Calculated properties

| Compound | Symmetry | Case | experimental value | Functional | Remark | Result |
|---|---|---|---|---|---|---|
| CdSe/MgSe interface, coherently strained to (001)-oriented CdSe | - | - | - | HSE06+SOC | - | electron barrier from the first layer into the second 1.27 eV; hole barrier from the first layer into the second 0.695 eV; theoretical first layer's gap 1.39 eV; theoretical second layer's gap 3.36 eV |
| C12H24N2Se2 | P-1, triclinic | - | - | r²SCAN+D3(BJ)-ATM+SOC | - | formation energy -0.16 eV/atom |
| wurtzite ZnSe | P63mc | Zn vacancy | - | r²SCAN with HSE06 band edges | further charges may be stable | transition level above valence band (+2/0) 0.22 eV; transition level below conduction band (+2/0) 2.24 eV; transition level above valence band (-1/-2) 0.89 eV; transition level below conduction band (-1/-2) 1.57 eV |
| KCl(100)/WSe2(0001) | - | - | - | r²SCAN+rVV10 with HSE06 band edges | - | valence offset (film less substrate) -2.20 eV; conduction offset (film less substrate) 2.98 eV |
| Ta2Nb5Co6 | R-3m | - | - | DFT (r2SCAN) | - | hydrostatic bulk modulus 159 GPa |
| aluminum monoxycarbide (Al2CO) | R-3m, rhombohedral | at 3 GPa | - | MS0 | - | volume 9.8 Å³/atom |
| HfZr3Au8 | Immm | - | - | OFR2 | - | density of states within about 0.4 eV of the Fermi level 0.498 states/eV per atom |
| ordered Zr1.5Ti0.5Sn | Ibam, orthorhombic | - | - | DFT (r2SCAN) | - | field gradient Vzz (Ti) 0.58 ×10²¹ V/m²; field gradient's asymmetry (Ti) 0.18; quadrupole coupling size (Ti) 3.48 MHz; highest NQR line (Ti) 0.743 MHz; field gradient Vzz (Sn) -3.70 ×10²¹ V/m²; field gradient's asymmetry (Sn) 0.24 |
| wurtzite CdS | P63mc | +0.5% uniaxial strain along [1-100] | unstrained CdS (P63mc): band gap = 2.42 eV (bulk) | rSCAN | - | theoretical smallest direct gap 1.583 eV |
| Cd2GeP4 | Pnma | S on P's site, site 4c at 0.1 0.25 0.96 | - | hybrid DFT (HSE06) | - | transition level above valence band (+1/0) 1.24 eV; transition level below conduction band (+1/0) 0.02 eV |
| GaSeI | Pca2_1, orthorhombic | - | - | DFT (r2SCAN) | - | r2SCAN gap without the coupling 2.41 eV |
| AlP(110)/CsICl2(01-12) | - | - | - | r²SCAN+rVV10 with HSE06 band edges | - | valence offset (film less substrate) 0.08 eV; conduction offset (film less substrate) -0.86 eV |
| Cu2ZnHfS4 | P-42m | - | - | PET-OMAD-S (machine-learned potential) | - | bulk modulus 83 GPa |
| CeAmCl6 | P-6, hexagonal | - | - | hybrid DFT (HSE06) | - | theoretical band gap 2.27 eV |
| HfZr2N4 | Pnma, orthorhombic | - | - | hybrid DFT (HSE06) | - | theoretical band gap 2.00 eV |
| orthorhombic BaBr2 | Pnma | - | a = 8.276, b = 4.956, c = 9.919 Å (diffraction, on the paper's own axes) | DFT-PBE | - | lattice constant c 10.053 Å |
| Mn2Fe5Al | I4/mmm, tetragonal | - | - | DFT (r2SCAN) | - | magnetic moment 1.55 μB/atom |
| Li3Mn2US6 | C2/m, monoclinic | - | - | DFT (r2SCAN) | - | nearest neighbours (Mn–S) 2.59 Å; nearest neighbours (U–S) 2.62 Å; nearest neighbours (Li–S) 2.64 Å |
| monolayer WSSe (S side down) on TiS2 | - | - | - | r²SCAN+rVV10 | - | unrelaxed work of separation 0.282 J/m²; spacing 3.29 Å; work function of the contact 5.98 eV; change of vacuum level on adding the sheet -0.939 eV |
| Ta2ZrCN2 | P3m1, trigonal | - | - | DFT-PBEsol | - | elastic constant C33 471.1 GPa; elastic constant C44 227.7 GPa; Poisson's ratio (Hill average) 0.271; longitudinal speed of sound in a polycrystal 6.627 km/s; transverse speed of sound in a polycrystal 3.716 km/s; elastic Debye temperature 552.0 K |
| CaCr2P2(101) slab | I4/mmm, tetragonal | P-terminated, with Cr beneath | - | DFT (r2SCAN) | - | outer atoms move out from slab middle (P) -0.06 Å |
| LiAg2Ge | Fm-3m, cubic | - | - | DFT (r2SCAN) | - | states at the Fermi level per eV per atom of its element (Ag 4d) 0.064; states at the Fermi level per eV per atom of its element (Ge 4s) 0.060; states at the Fermi level per eV per atom of its element (Ge 4p) 0.57 |
| Sc4NiC2Bi | P-6m2 | - | - | DFT (r2SCAN) | - | states at the Fermi level 0.35 per eV per atom |
| ordered Zr0.5Ti0.5NiCuIn | P-4m2, tetragonal | - | - | DFT (LDA) | doubtful: it includes the strain energy of another functional's geometry | formation energy -0.34 eV/atom |